* BaSnTeO6 in P312: r2SCAN shear elastic modulus 41.3 GPa, E-modulus 108 GPa, Poisson's ratio (μ) 0.31, density 5.56 g/cm³, inverse volume compressibility 86.0 GPa, A^U 1.2
* Bi2Sb2S3 in R-3m: r²SCAN+rVV10 shear elastic modulus 20 GPa, E-modulus 51 GPa
* CuRuO4 in Pnc2: r2SCAN shear elastic modulus 83 GPa, E-modulus 216 GPa
* VCoIrZn in F-43m: r2SCAN shear elastic modulus 81.9 GPa, E-modulus 219 GPa, Poisson's ratio (μ) 0.34, density 11.9 g/cm³, inverse volume compressibility 225 GPa, A^U 1.6
* Ga2S3 in Cmc21: r²SCAN+rVV10 shear elastic modulus 22.0 GPa, E-modulus 56.6 GPa, Poisson's ratio (μ) 0.29, density 3.91 g/cm³, inverse volume compressibility 35.8 GPa, A^U 5.9 [expt.: Ga2S3 (Cc): density = 3.6 g/cm³, bulk modulus = 47 GPa (powder, high-pressure X-ray diffraction)]
* Sb11S18 in P1: r²SCAN+rVV10 shear elastic modulus 11.4 GPa, E-modulus 28.3 GPa, Poisson's ratio (μ) 0.24, density 4.32 g/cm³, inverse volume compressibility 16.0 GPa, A^U 2.9
* La2RhIr3P4 in P-4m2: r2SCAN shear elastic modulus 77.2 GPa, E-modulus 202 GPa, Poisson's ratio (μ) 0.31, density 10.5 g/cm³, inverse volume compressibility 174 GPa
* TaCoRuCu in Pmmm: r2SCAN shear elastic modulus 103 GPa, E-modulus 269 GPa, Poisson's ratio (μ) 0.30, density 12.7 g/cm³, inverse volume compressibility 226 GPa, A^U 1.2
* Li2AcV2O6 in P4/mmm: r2SCAN shear elastic modulus 98 GPa, E-modulus 249 GPa
* Mg2ZrAg in P4/mmm: r2SCAN shear elastic modulus 35.2 GPa, E-modulus 90.3 GPa, Poisson's ratio (μ) 0.28, density 5.07 g/cm³, inverse volume compressibility 69.1 GPa, A^U 1.3
* SrCaRhCu in Amm2: r2SCAN shear elastic modulus 20.6 GPa, E-modulus 52.7 GPa, Poisson's ratio (μ) 0.28, density 4.93 g/cm³, inverse volume compressibility 39.7 GPa, A^U 0.42
* GdAu in Cmcm: r2SCAN shear elastic modulus 23 GPa, E-modulus 64 GPa